First-principles data

Calculations on S2Se4Zr3 (space group #164) ((0001)-plane biaxial strain: -2%) with rVV10+SOC yield a V/N of 24.3 Å3/atom.
With HSE06, we obtain for Si_{Ga} in AgGaHg2S4 (space group #121) a donor level (+/0) above Ev of 1.19 eV and a donor level (+/0) below Ec of 0.00 eV.
With r2SCAN+rVV10, we obtain for Bi4SSb3 (space group #6) a magnetic moment of 0.00 μ_B/atom.
With rev-vdW-DF2, we obtain for CrMnSe4 (space group #12) a calculated energy gap of 0.00 eV.
With r2SCAN, we obtain for Ti2V3B6 (space group Cmmm) a Ti 3d PDOS per atom integrated over occupied states of 2.9, a centroid of the occupied Ti 3d PDOS (EF = 0) of -2.31 eV, a V 3d PDOS per atom integrated over occupied states of 3.9, a centroid of the occupied V 3d PDOS (EF = 0) of -2.28 eV, a B 2p PDOS per atom integrated over occupied states of 2.6 and a centroid of the occupied B 2p PDOS (EF = 0) of -4.55 eV.
With r2SCAN + SOC, we obtain for F5Pa (space group #87) a r2SCAN+SOC band gap of 4.30 eV.
Calculations on the (111) surface of Ni3Si (space group Pm-3m) with RPBE (remark: on (111), next to Ni and Si) yield a dissociation barrier of adsorbed N2 (RPBE) of 2.88 eV, a DFT-RPBE N2 dissociation barrier starting from the gas-phase molecule of 2.69 eV, a RPBE energy of N2 fragments coadsorbed on neighboring sites of 2.65 eV and a transition-state energy ETS for dissociative adsorption of N2 with the RPBE functional of 2.693 eV.
Calculations on Co3Ge2Zn (space group #191) with PBEsol+SOC yield a magnetic moment of 0.18 μ_B/atom.
Calculations on FeTa2S5 (space group Cmcm) with r2SCAN+rVV10 yield a crystal density of 6.07 g/cm^3.
With GW (G0W0@HSE06), we obtain for O4ScV (space group #12) a calculated energy gap of 4.57 eV. When O4ScV (I41/amd) is measured, the optical gap is 3.49 eV (77 K, lowest band of the luminescence excitation spectrum).
Calculations on Ga2HfN2V3 (space group #156) with r2SCAN yield a DOS within ~0.2 eV of EF of 0.669 states/eV per atom.
With G0W0@r2SCAN, before the exciton, we obtain for BBa3O3Sb (space group #194) a one-shot GW bandgap before subtracting the exciton binding energy of 2.98 eV.
With r2SCAN+rVV10, we obtain for AuSbSnTe3 (space group #11) an effective mass of electrons of 0.22 mₑ.
With r2SCAN, we obtain for AgYZn3 (space group #63) an ε′(633 nm) of -12 and an imaginary part of the dielectric constant at a wavelength of 633 nm of 9.0.
Calculations on CaLaPtZn (space group #38) with PBEsol + SOC yield a critical temperature Tc (Coulomb pseudopotential μ* = 0.10) of 1.7 K and a critical temperature Tc (Coulomb pseudopotential μ* = 0.16) of 0.66 K.
Calculations on Ag4GeS5SeSi (space group #8) with vdW-DF3-opt1 (remark: doubtful: it includes the strain energy of another functional's geometry) yield a ΔE_mix vs. Cm Ag4SiGeSe6 and Cm Ag4SiGeS6 of -4.963 meV per atom.
With r2SCAN+rVV10, we obtain for C14H14N2O4Zn (space group P-1) an electron DOS effective mass of 4.2 mₑ, a conduction band effective density of states Nc at 300 K of 2.2e+20 cm^-3, a ΔE to next CB of 0.19 eV, an effective hole mass of 18 mₑ, a density-of-states mass md* for holes of 13 mₑ and an effective valence band density of states (300 K) of 1.2e+21 cm^-3.
With r2SCAN+rVV10, we obtain for F-43m CdTe(100) on P42/ncm AuBr(001) a work of separation of 0.19 J/m^2, a shortest interfacial contact distance of 3.42 Å and an interfacial dipole shift of 0.20 eV.
Calculations on B2Ca3Rh7 (space group #166) with r2SCAN yield a shear modulus of elasticity of 56.6 GPa, a tensile modulus of 150 GPa, a Poisson's ratio (μ) of 0.33, a crystal density of 7.67 g/cm^3, a bulk modulus of 144 GPa and a universal elastic anisotropy (AU) of 0.61.
With r2SCAN+rVV10 with HSE06 band edges, we obtain for AlAs (110) on top of RbHoSe2 (10-11) (remark: 4f levels left out) a ΔEv (film relative to the substrate) of 0.671 eV and a ΔEc (film relative to the substrate) of 0.0865 eV.
Calculations on Ba5SrZn6 (space group #65) with r2SCAN (remark: metallic, and in good metals electrons carry most of the heat) yield a bulk-to-shear modulus ratio of 1.46, a longitudinal sound velocity of 3.04 km s⁻¹, a shear sound velocity of 1.82 km s⁻¹, an average sound speed v_avg of 2.01 km s⁻¹, a Debye temperature of 186 K and a glass limit of κ_lat of 0.36 W/m-K.
Calculations on MnN3Sr3 (space group #63) with r2SCAN yield an electron DOS effective mass of 1.6 mₑ, a conduction band effective density of states Nc at 300 K of 5.3e+19 cm^-3, an E(next same-spin CB) − E(lowest CB) of 0.49 eV, an effective hole mass of 1.3 mₑ, a density-of-states mass md* for holes of 2.6 mₑ and an effective valence band density of states (300 K) of 1.1e+20 cm^-3.
With r2SCAN, we obtain for Ti4N5 (space group I4/m) a titanium 3d density of states at the Fermi energy per eV per titanium atom of 0.40 and a nitrogen 2p density of states at the Fermi energy per eV per nitrogen atom of 0.075.
Calculations on BiPd4Pt (space group #12) with r2SCAN yield a formation energy of -0.17 eV per atom.
With r2SCAN, we obtain for AlCo4CuSe8 (space group #216) a single-axis rms displacement u_rms (Cu, 0 K) of 0.047 Å, a single-axis rms displacement u_rms (Co, 0 K) of 0.037 Å, a single-axis rms displacement u_rms (Al, 0 K) of 0.049 Å and a single-axis rms displacement u_rms (Se, 0 K) of 0.037 Å.
Calculations on IMnO6Rb (space group #149) (temperature: 300, mass of: Rb, mass: 39.1) with Boltzmann equation in r2SCAN+U, with Rb's mass set to 39.1 yield a mean fractional linewidth ⟨Γ/ω⟩ at T = 300 K from the phonon BTE (r2SCAN+U, one element assigned a different mass) of 1.10 %, a relative coherence contribution to the lattice thermal conductivity at 300 K (BTE, r2SCAN+U, mass of one element modified) of 2.00 %, a relative contribution of four-phonon processes to the scattering of heat-carrying modes at 300 K, from the r²SCAN+U Boltzmann transport equation with the atomic mass of one element modified of 9.0 % and a Λ50 at 300 K (phonon BTE, r2SCAN+U, mass of one element changed) of 24.4 nm.
With r2SCAN, we obtain for AsMo (space group #187) a molybdenum 4d density of states at the Fermi energy per eV per molybdenum atom of 0.73, an arsenic 4s density of states at the Fermi energy per eV per arsenic atom of 0.006 and an arsenic 4p density of states at the Fermi energy per eV per arsenic atom of 0.075.
With HSE06 + SOC, we obtain for GaSb/Al0.9375Ga0.0625As0.3125Sb0.6875 on GaSb(001) a ΔEc (second layer relative to the first layer) of 0.275 eV, a ΔEv (first layer relative to the second layer) of 0.496 eV, a calculated Eg(first layer) of 0.589 eV and a calculated Eg(second layer) of 1.361 eV.
With r2SCAN+rVV10, we obtain for Zn2SeS (space group I-42d) a V/N of 20.8 Å3/atom.
With r2SCAN, we obtain for B6Ga2Ni21 (space group #225) a D(EF) of 0.53 per eV per atom.
Calculations on high-pressure clinoenstatite (MgO3Si) with r2SCAN yield a single-axis rms displacement u_rms (Mg, 0 K) of 0.050 Å, a single-axis rms displacement u_rms (Si, 0 K) of 0.039 Å and a single-axis rms displacement u_rms (O, 0 K) of 0.052 Å.
With r2SCAN, we obtain for the Nb 3d core level of NbVO4 (space group I41md) (reference: niobium, in space group 229) an initial-state contribution to the core-level shift of 2.99 eV.